DFT results

Q: What does r2SCAN+rVV10 give for Na3Cs2Br5 (space group C2/m)?
A: The hole mass (at 4° from c) is 1.1 m_e, the hole mass (along b) is 12 m_e and the hole mass (at 4° from the normal to the bc plane) is 24 m_e.

Task: estimate the DFT-PBEsol result for Ag2GeS2Te (space group Imm2).
Answer: lowest optical phonon at the zone centre (negative if imaginary) 32.61 cm⁻¹

Task: estimate the DFT-r2SCAN result for Bi2Hg2RbCs (space group P4mm).
Answer: lowest optical phonon at the zone centre (negative if imaginary) 35.83 cm⁻¹

Task: estimate the DFT-r2SCAN result for Sn2NiLa6 (space group P-62m).
Answer: volume 31.3 Å³ per atom

Q: What does DFT-HSE06 give for MnZnPb2O6 (space group R3)?
A: The volume is 12.6 Å³ per atom.

Task: estimate the DFT-r2SCAN result for ZnMg3O4 (space group P4/mmm).
Answer: band edge's slope at 300 K (conduction edge at a fixed lattice) -0.25 meV/K, band edge's zero point shift (conduction edge at a fixed lattice) -194 meV and band edge's shift at 300 K (conduction edge at a fixed lattice) -227 meV

Task: estimate the r2SCAN+rVV10 result for amorphous C74H19B7 at 2.886 g/cm³ (remark: a learned potential made the glass; the glass is under strong stress).
Answer: harmonic heat capacity (100 K) 0.0649 J/(g K), harmonic heat capacity (150 K) 0.182 J/(g K), harmonic heat capacity (200 K) 0.340 J/(g K), harmonic heat capacity (250 K) 0.521 J/(g K), harmonic heat capacity (300 K) 0.708 J/(g K) and harmonic heat capacity (400 K) 1.06 J/(g K)

Q: What does DFT-PBEsol give for Au2CaSi (space group R-3m)?
A: The computed band gap is 0.00 eV.

Task: estimate the DFT-r2SCAN result for ZnAgPtPd (space group P4mm).
Answer: electrons per atom (filled shells, Zn 3d) 10 and band centre from the Fermi level (filled shells, Zn 3d) -7.13 eV

Task: estimate the r2SCAN+rVV10 result for the Pr(0001)/cubic La(111) interface.
Answer: work of separation 1.97 J/m², shortest distance across 3.68 Å and contact potential -0.0443 eV

Task: estimate the r2SCAN+U shifted to the HSE06 gap result for FeNiLiF6 (space group P42nm).
Answer: onset of direct absorption at 1 per μm 4.74 eV, computed onset above band gap 0.51 eV, onset of direct absorption at 10 per μm 4.95 eV, direct absorption at 589 nm 0.00 per μm and efficiency of an ideal solar cell 0.5 μm thick by direct absorption 0.0 %

Task: estimate the DFT-r2SCAN result for Ba2LuCmO6 (space group Fm-3m).
Answer: interband ε2 (0.5 eV) 5.3, interband ε2 (0.75 eV) 0.73, interband ε2 (1 eV) 0.27, interband ε2 (1.25 eV) 1.6, interband ε2 (1.5 eV) 4.1 and interband ε2 (2 eV) 1.5

Q: What does r2SCAN+U give for MnZn4O5 (space group P3m1)?
A: The computed band gap is 0.50 eV.

Task: estimate the DFT-r2SCAN result for InScSr2Te5 (space group Cmc21).
Answer: r2SCAN gap without the coupling 1.17 eV

Q: What does r2SCAN+U and HSE06 give for TaCo2Sr3O9 (space group C2)?
A: The largest longitudinal e is 1.96 C/m², the largest longitudinal d is 19.4 pC/N, the largest shear d is 86.1 pC/N, the size of hydrostatic d is 0.2 pC/N, the largest longitudinal g is 42.6 mV m/N and the largest thickness coupling k2 is 3.0 %.

Task: estimate the MACE-MPA-0 (machine-learned potential) result for NiPdPtFe (space group P2/m).
Answer: shear modulus (Hill average) 81.99 GPa, Young's modulus (Hill average) 216.2 GPa, Poisson's ratio (Hill average) 0.318, longitudinal speed of sound in a polycrystal 4.968 km/s, transverse speed of sound in a polycrystal 2.566 km/s and elastic Debye temperature 356.0 K

Task: estimate the DFT (LDA) result for Al2Hf4CN (space group P-3m1).
Answer: density of states within about 0.2 eV of the Fermi level 0.370 states/eV per atom

Q: What does r2SCAN+rVV10 give for HgTaS2 (space group R-3m)?
A: The elastic constant (C11) is 127 GPa, the elastic constant (C12) is 24.8 GPa, the elastic constant (C13) is 8.6 GPa, the elastic constant (C33) is 48.0 GPa, the elastic constant (C44) is 6.2 GPa and the elastic constant (C14) is 4.6 GPa.

Q: What does DFT-r2SCAN give for CrNdOSe2 (space group C2/m)?
A: The bulk over shear modulus is 1.82, the longitudinal sound speed is 5.13 km/s, the transverse sound speed is 2.89 km/s, the mean sound speed is 3.21 km/s, the Debye temperature is 361 K and the minimum lattice thermal conductivity is 0.86 W/(m K).

Task: estimate the DFT-r2SCAN result for the H_i⁰ defect in Cu3Ba3Si2 (space group R-3m) (32-atom supercell).
Answer: largest shift of a host atom 0.539 Å

Q: What does DFT-r2SCAN give for BaNiIr2 (space group R-3m)?
A: The bulk over shear modulus is 2.42, the longitudinal sound speed is 3.90 km/s, the transverse sound speed is 2.01 km/s, the mean sound speed is 2.25 km/s, the Debye temperature is 236 K and the minimum lattice thermal conductivity is 0.55 W/(m K).

Task: estimate the DFT-r2SCAN result for PdRuLa2 (space group Amm2).
Answer: states at the Fermi level per eV per atom of its element (La 5d) 0.47, states at the Fermi level per eV per atom of its element (La 4f) 0.040, states at the Fermi level per eV per atom of its element (Ru 4d) 0.28 and states at the Fermi level per eV per atom of its element (Pd 4d) 0.074

Task: estimate the DFT-r2SCAN result for Ca2Rh3P3 (space group Pmmn).
Answer: formation energy -1.13 eV per atom

Task: estimate the DFT-r2SCAN result for Sn3AlZr5 (space group P63/mcm).
Answer: shear modulus 73 GPa and Young's modulus 181 GPa

Q: What does r2SCAN+U give for FeKCs2F6 (space group Fm-3m)?
A: The computed band gap is 3.98 eV.

Task: estimate the DFT-HSE06 result for the (1 0 1) surface plane of Cs2TeCl4I2 (space group I4/mmm) (18.8 Å thick layer).
Answer: mean distance to the nearest neighbour 2.889 Å, distance between the film's outermost nuclei 17.01 Å and shortest distance between two atoms 2.534 Å

Q: What does r2SCAN+rVV10 give for TmDyRb2Se4 (space group P2/m)?
A: The electron density of states mass is 1.2 m_e, the effective density of conduction states at 300 K is 3.2e+19 per cm³, the distance to the next conduction band is 0.00 eV, the hole mass is 0.70 m_e, the hole density of states mass is 1.4 m_e and the effective density of valence states at 300 K is 4.2e+19 per cm³.

Task: estimate the r2SCAN+rVV10 result for SnCaTe2 (space group P4/mmm).
Answer: bulk modulus 44 GPa

Q: What does DFT-r2SCAN give for a-B-Mo-W-Ti (31 at.% Mo, 19 at.% W and 10 at.% Ti, balance B) (remark: a learned potential made the glass)?
A: The density is 10.2 g/cm³.

Q: What does DFT-r2SCAN give for CoFe6Ge (space group R-3m)?
A: The quadrupole coupling size (Ge) is 4.29 MHz and the highest NQR line (Ge) is 0.715 MHz.

Q: What does DFT-HSE06 give for KCuZrS3 (space group Cmcm)?
A: The computed least direct gap is 1.51 eV and the computed band gap with spin-orbit coupling is 1.49 eV.
Experiment gives it an optical gap of 1.4 eV (at an unstated temperature, by diffuse reflectance, on a powder).

Task: estimate the r2SCAN+rVV10 result for L12 Ni3Ge (space group Pm-3m).
Answer: density 9.46 g/cm³, energy above competing phases -42 meV/atom, cohesive energy 4.96 eV/atom and states at Fermi level 0.53 per eV per atom